Calculated properties

PBEsol gives TaNbMo₂ (space group P2/m, #10) a Poisson's ratio (Hill average) of 0.348, a longitudinal speed of sound in a polycrystal of 5.384 km/s, a transverse speed of sound in a polycrystal of 2.597 km/s and an elastic Debye temperature of 342.6 K. r²SCAN+D4 gives H6Si2O (space group Cmc21) a volume of 14.3 Å³ per atom. When H6Si2O (P212121) is measured, the volume is 13.08 Å³/atom (diffraction). PBEsol predicts that HfScN2 (space group P4/mmm) (1 + 1 superlattice) has a theoretical band gap of 0.00 eV. r2SCAN gives SrPbAlNbO₆ (space group P4/nmm, #129) a theoretical band gap of 3.44 eV. HSE06 predicts that ZrCuSiAs-type LaZnAsO has a theoretical least direct gap of 1.29 eV. Experiment gives LaZnAsO (P4/nmm) an optical gap of 1.5 eV (direct allowed; weak absorption tail below 3 eV, assigned with bulk data and calculations, optical absorption). PET-MAD-S 1.6 (machine-learned potential) predicts that Ta2TiCN2 (space group P-6m2) has a volume of 10.6 Å³ per atom. r2SCAN gives cerussite (lead carbonate) an electronic permittivity of 3.84, a lowest optical vibration at Γ of 21 cm⁻¹ and a highest vibration at Γ, with the longitudinal shift of 1508 cm⁻¹. r²SCAN+rVV10 predicts that SrAu₂Ga₅ (space group P4mm, #99) has a formation energy of -0.45 eV per atom. r2SCAN gives CaAuGe (space group P6₃/mmc, #194) a formation energy of -0.72 eV per atom. RPBE predicts that N_O (4-fold site) in m-zirconia (N doping level: 6.25%) has a net spin moment of the cell of 1 μB and a largest spin moment on one atom of 0.536 μB. mBJ predicts that LaYLuAlO₆ (space group R3, #146) (periodic 2/2 multilayer) has a theoretical band gap of 4.56 eV. r²SCAN+rVV10 predicts that La₃SnN (space group Pm-3m, #221) has a density of 6.92 g/cm³, a cohesive energy of 5.38 eV/atom and a states at Fermi level of 0.62 per eV per atom. SevenNet-0 (machine-learned potential) gives Sc₃PO₇ (space group R3m, #160) a bulk modulus of 109 GPa. r2SCAN predicts that La₂AgAu₂Al₅ (space group Ibam, #72) has a magnetic moment of 0.00 μB per atom. PBEsol predicts that InAl₂NAs₂ (space group I-4m2, #119) has a lowest optical phonon at the zone centre (negative if imaginary) of 53.48 cm⁻¹. r2SCAN gives ScMoB₃ (space group I4₁/amd, #141) a bulk modulus of 253 GPa. rSCAN gives antifluorite sodium selenide (-3% uniaxial deformation along [001]) a volume of 25.6 Å³ per atom. Experiment gives unstrained Na2Se (Fm-3m) a volume of 26.31 Å³/atom (diffraction). r²SCAN+rVV10 gives Na₃Ni₄Se₈ (space group R-3m, #166) a formation energy of -0.58 eV per atom. r2SCAN gives Li₂MgSn₃ (space group P-3m1, #164) a least plasma energy over polarisations of 9.17 eV, a share of sunlight that a flat surface absorbs of 10 %, a plasmonic quality −ε1/ε2 at 633 nm of 6.57, a reflectance at 633 nm of 94 %, a transmittance of daylight through a film 10 nm thick of 44 % and a contrast of the reflectance between polarisations at 633 nm of 1 points. r2SCAN predicts that Zr4OsCu (space group I422) has a magnetic moment of 0.00 μB per atom. PBEsol+U+V (U and V by linear response) gives CrWCl6 (space group P-62m) (element: W) a largest moment of an atom by PBEsol+U+V of 2.83 μB. PBE gives wurtzite zinc oxide (space group P6₃mc, #186) ((0001) biaxial strain, ε = +3.6%) a theoretical smallest direct gap of 0.914 eV. As measured, unstrained ZnO (P63mc) has a band gap of 3.37 eV (powder, 10 K, photoluminescence). r²SCAN+D4, averaged at 300 K predicts that ZnW2O5Cl4 (space group I-4m2) has a mean hole mass of 3.76 mₑ. PET-OMAD-S+D3(BJ) (machine-learned potential) gives a sheet of In5GaSe6 (space group Cm) (1 layer) a cleavage energy of 0.49 J/m².